DFT results

Task: estimate the DFT-r2SCAN result for La₃FeC₃ (No. 63).
Answer: mean atomic volume 19 Å³ per atom

Q: What does DFT-r2SCAN give for Ba₂H₃F (No. 26)?
A: The mean atomic volume is 18 Å³ per atom.

Q: What does r²SCAN+rVV10 give for Na3Ce3PaS8 (R-3m)?
A: The mean atomic volume is 26 Å³ per atom.

Q: What does r²SCAN+rVV10 give for BaCeCuTeS2 (Cmcm)?
A: The mean atomic volume is 29 Å³ per atom.

Q: What does PET-OMAD-S (machine-learned potential) give for Ca₂Al₄SnGe (No. 65)?
A: The mean atomic volume is 20 Å³ per atom.

Task: estimate the CHGNet 0.3.0 (machine-learned potential) result for TaNbMo₈ (No. 83) (+0.5% biaxial strain parallel to (100)).
Answer: mean atomic volume 16 Å³ per atom

Q: What does DFT-PBEsol give for Pd2Au8InSn (P-1) (-2.25% biaxial strain in the (001) plane)?
A: The mean atomic volume is 17 Å³ per atom.

Q: What does r²SCAN+rVV10 give for CuInZrTe₄ (No. 6)?
A: The mean atomic volume is 30 Å³ per atom.

Measurements on GdNi5 (P6/mmm) find a volume of 13.79 Å³/atom (diffraction).
Task: estimate the DFT-r2SCAN result for GdNi₅ (No. 191).
Answer: mean atomic volume 13 Å³ per atom

Task: estimate the DFT-PBEsol result for WCrO₆ (No. 129) (at 15 GPa) (remark: doubtful: the cell isn't fully relaxed).
Answer: mean atomic volume 12 Å³ per atom

Task: estimate the r²SCAN+rVV10 result for Pb₂US₄ (No. 55).
Answer: mean atomic volume 26 Å³ per atom

As measured, Cs2LiInCl6 (R-3m) has a volume of 28.02 Å³/atom (diffraction).
Q: What does r²SCAN+rVV10 give for Cs₂LiInCl₆ (No. 166)?
A: The mean atomic volume is 27 Å³ per atom.

In the lab, Ba2As (I4/mmm) shows a volume of 38.07 Å³/atom (diffraction).
Task: estimate the DFT-r2SCAN result for Ba₂As (No. 225).
Answer: mean atomic volume 40 Å³ per atom

Task: estimate the DFT-r2SCAN result for Sr₃Ni₄Ir₂As₆ (No. 71).
Answer: mean atomic volume 19 Å³ per atom

In experiments on AgTaO3 (R3c), the volume is 12.10 Å³/atom (diffraction).
Q: What does DFT-HSE06 give for orthorhombic silver tantalate?
A: The mean atomic volume is 12 Å³ per atom.

Q: What does r²SCAN+U give for tetragonal double perovskite strontium iron niobate?
A: The mean atomic volume is 13 Å³ per atom.

Q: What does DFT-r2SCAN give for MoMnFe₂ (No. 216)?
A: The mean atomic volume is 13 Å³ per atom.

Task: estimate the DFT-r2SCAN result for Ba6Mn5OS15 (C2221).
Answer: mean atomic volume 22 Å³ per atom

Experiment gives SrCuN (Pnma) a volume of 17.92 Å³/atom (diffraction).
Q: What does DFT-r2SCAN give for SrCuN (No. 131)?
A: The mean atomic volume is 17 Å³ per atom.

Q: What does DFT-PBEsol give for CuBr3 (R-3m)?
A: The mean atomic volume is 25 Å³ per atom.

Task: estimate the MACE-MPA-0 (machine-learned potential) result for Ni₂TaPO₇ (No. 8) (remark: not the ground state).
Answer: mean atomic volume 12 Å³ per atom

Q: What does SevenNet-l3i5 (machine-learned potential) give for Au₂Cu₈Si (No. 12)?
A: The mean atomic volume is 13 Å³ per atom.

Task: estimate the r²SCAN+U result for double perovskite Ca₂CrMoO₆.
Answer: mean atomic volume 11 Å³ per atom

Q: What does DFT-HSE06 give for Sn₂Sb₂Te₄S (No. 164)?
A: The mean atomic volume is 32 Å³ per atom.

Q: What does DFT-r2SCAN give for In2Ga4PAs5 (P3m1)?
A: The mean atomic volume is 24 Å³ per atom.

Task: estimate the PET-OMAD-S (machine-learned potential) result for TiAu4 (I4/m) (+2.4% biaxial strain in the (110) plane).
Answer: mean atomic volume 17 Å³ per atom

Task: estimate the DFT-r2SCAN result for SrHgBe₂F₈ (No. 12).
Answer: mean atomic volume 13 Å³ per atom

As measured, unstrained NbIr3 (Pm-3m) has a volume of 14.75 Å³/atom (diffraction).
Q: What does DFT-r2SCAN give for L12 NbIr₃ (uniaxial strain ε = +3% along [110])?
A: The mean atomic volume is 15 Å³ per atom.

Task: estimate the vdW-DF-C09 result for NbSnAs (No. 129).
Answer: mean atomic volume 20 Å³ per atom

Task: estimate the DFT-PBEsol result for Ba₃GeO (No. 221).
Answer: mean atomic volume 30 Å³ per atom

Q: What does DFT-r2SCAN give for Ti₂Fe₃As₂ (No. 160)?
A: The mean atomic volume is 13 Å³ per atom.

Task: estimate the DFT-r2SCAN result for Y₄MnTe₇ (No. 8).
Answer: mean atomic volume 31 Å³ per atom